First-principles data

Task: estimate the r2SCAN+D4 with independent particles and HSE06's gap result for germanium(II) sulfide [R3̄m, No. 166].
Answer: variation of the optical absorption onset with polarisation 0.24 eV, photovoltaic efficiency limit for an absorber thickness of 500 nm 9.3 %, IPA optical dielectric constant 13.66 and absorption coefficient at 589 nm 24.34 per μm
Measurements on GeS (Pnma) find an electronic permittivity of 14.8 (along c).